First-principles data

rhombohedral YOF(0001) on tetragonal BiOBr(001) by r²SCAN+rVV10 with HSE06 band edges => valence band offset ΔE$_{v}$ (positive if lower in BiOBr) 0.54 eV
MnFeGa (space group Pnma), (013) surface by r²SCAN => work function φ 4.32 eV
Hf$_{3}$ZrSe$_{8}$ (space group R$\bar{3}$m) by r²SCAN+rVV10 => elastic modulus c$_{11}$ 121 GPa, elastic modulus c$_{12}$ 24.8 GPa, elastic modulus c$_{13}$ 9.0 GPa, elastic modulus c$_{33}$ 33.8 GPa, elastic modulus c$_{44}$ 4.4 GPa, elastic modulus c$_{14}$ 1.1 GPa
fcc Co, -2% uniaxial strain along [001] by MGGAC => DOS within ~0.2 eV of E$_{F}$ 0.592 states/eV per atom, avg. Fermi velocity v$_{F}$ 5.448 10⁵ m/s, spin polarization near E$_{F}$ -58.03 %, highest spin magnetic moment among all atomic sites 1.881 μB; vs experiment: Co (cubic close-packed (fcc), nanocrystalline, Fm-3m): ordered moment = 1.8 μB (film, 21.6 nm, for Co, 300 K, SQUID magnetometry)
Y$_{2}$Cu$_{2}$In (space group P4/mbm) by r²SCAN => mean onsite force constant of the yttrium atoms 90 N/m, mean onsite force constant of the copper atoms 68 N/m, mean onsite force constant of the indium atoms 63 N/m
Ag2ScGaSe2Te2 (space group C2) by PBEsol => lowest Γ-point phonon frequency excluding acoustic modes (imaginary reported as negative) 15.16 1/cm
Al$_{4}$SnSiTe$_{2}$ (space group I$\bar{4}$), +2% biaxial strain in the (001) plane by HSE06 => V/N 28.8 A^3/atom
K$_{2}$ZnSb(SH)S$_{3}$ (space group P$\bar{1}$) by r²SCAN => absolute value of the nuclear quadrupole coupling constant of antimony 371 MHz, highest NQR transition frequency for Sb 111 MHz, hydrogen electric field gradient (V$_{zz}$) 2.25 ×10²¹ V/m², asymmetry parameter of the electric field gradient at H 0.04, absolute value of the nuclear quadrupole coupling constant of hydrogen 0.155 MHz, highest NQR transition frequency for H 0.118 MHz
CuAu$_{2}$AgIn (space group P3m1) by SevenNet-0 (machine-learned potential) => lowest Γ-point phonon frequency excluding acoustic modes (imaginary reported as negative) 34.99 1/cm
Nb$_{4}$NiInC$_{2}$ (space group P$\bar{6}$m2) by r²SCAN => interband part of Im ε(ω) at a photon energy of 0.5 eV 36, interband part of Im ε(ω) at a photon energy of 0.75 eV 39, interband part of Im ε(ω) at a photon energy of 1 eV 40, interband part of Im ε(ω) at a photon energy of 1.25 eV 32, interband part of Im ε(ω) at a photon energy of 1.5 eV 32, interband part of Im ε(ω) at a photon energy of 2 eV 23
BiAsO$_{3}$ (space group P2$_{1}$/c), at 300 K by r²SCAN+rVV10 => median phonon mean free path for heat conduction 13 nm, median speed of heat-carrying phonons 1.7 km/s, median lifetime of heat-carrying phonons 7.7 ps
MgErCu$_{2}$ (space group Fm$\bar{3}$m) by PET-OMat-S (machine-learned potential) (remark: not the ground state) => G$_{VRH}$ 21.83 GPa, isotropic Young's modulus in the Voigt–Reuss–Hill (VRH) scheme 59.35 GPa, elastic tensor component C$_{11}$ 96.19 GPa, elastic tensor component C$_{12}$ 57.37 GPa, elastic tensor component C$_{44}$ 23.62 GPa, ν (Hill average) 0.359
MgHgTe$_{2}$ (space group I$\bar{4}$2d), temperature: 300 by r²SCAN => r2SCAN-BTE phonon thermal conductivity at 300 K, maximised over all directions 0.80 W/m·K, isotopically pure average lattice thermal conductivity at 300 K (r2SCAN, BTE) 0.80 W/m·K, four-phonon contribution to the total scattering rate of heat-carrying phonons at 300 K (BTE, r2SCAN) 31.4 %, phonon mean free path at 50% cumulative lattice thermal conductivity at 300 K (BTE, r2SCAN) 45.9 nm, κ$_{L}$ along a at 300 K (BTE, r2SCAN) 0.79 W/m·K, κ$_{L}$ along b at 300 K (r2SCAN, phonon BTE) 0.79 W/m·K
La$_{6}$Pt$_{13}$Ga$_{4}$ (space group Im$\bar{3}$m) by r²SCAN => elastic modulus c$_{11}$ 172 GPa, elastic modulus c$_{12}$ 122 GPa, elastic modulus c$_{44}$ 57.6 GPa
HfTiO4 (space group P2/c) by r²SCAN => main Raman peak position 188 1/cm, percentage of the total Raman spectral area in the strongest line 18, scattering efficiency of the most intense Raman band 290 ×10⁻⁹ per cm per sr, Raman efficiency summed over all modes 1600 ×10⁻⁹ per cm per sr, average electronic contribution to the dielectric constant 5.46
TeOF$_{2}$ (space group P2$_{1}$), holes by HSE06+SOC => (PF/τ)_max (300 K) 6.9 ×10¹⁰ W/(m K² s), (PF/τ)_max (600 K) 13 ×10¹⁰ W/(m K² s), (PF/τ)_max (900 K) 15 ×10¹⁰ W/(m K² s)
Ba$_{2}$Ir$_{3}$AgSn$_{4}$ (space group P$\bar{4}$m2) by r²SCAN => interband part of Im ε(ω) at a photon energy of 0.5 eV 84, interband part of Im ε(ω) at a photon energy of 0.75 eV 48, interband part of Im ε(ω) at a photon energy of 1 eV 31, interband part of Im ε(ω) at a photon energy of 1.25 eV 25, interband part of Im ε(ω) at a photon energy of 1.5 eV 17, interband part of Im ε(ω) at a photon energy of 2 eV 12
Tl4TmBi3S8 (space group R-3m) by r²SCAN+rVV10 shifted to the HSE06 gap => zero-frequency electronic refractive index 3.30, high-frequency dielectric constant 10.9, refractive index at a wavelength of 589 nm 3.99, birefringence Δn at long wavelengths 0.063, double refraction for 589 nm light 0.203, threshold energy for direct absorption of 1 per micrometer 1.54 eV
Ca3BiSb (space group Pmmn) by r²SCAN+rVV10 => V/N 33.4 A^3/atom
In4GaP4As (space group I-4m2), (100) surface, 4.1 Å film by HISS+SOC => surface electron affinity (EA) 3.57 eV
Li$_{3}$P$_{7}$ (space group P2$_{1}$2$_{1}$2$_{1}$), self-trapped electron by r²SCAN => energy gain of the trapped state over the delocalized state 0.13 eV, level depth from the CBM (E$_{CBM}$ − E) 1.24 eV, structural distortion energy ΔE$_{dist}$ 1.11 eV
Sn(SCN)F (space group Pnma), (011) face, terminated by S over C, from the bulk band edges by r²SCAN+rVV10 => surface electron affinity (EA) 3.03 eV
SiAs$_{9}$ (space group C2/m) by r²SCAN => ρ 2.14 g/cc, E$_{coh}$ per atom 3.05 eV per atom
GaVF$_{5}$ (space group C2/c) by r²SCAN+U (remark: the magnetic order is undecided) => total magnetic moment per atom 0.43 Bohr magnetons per atom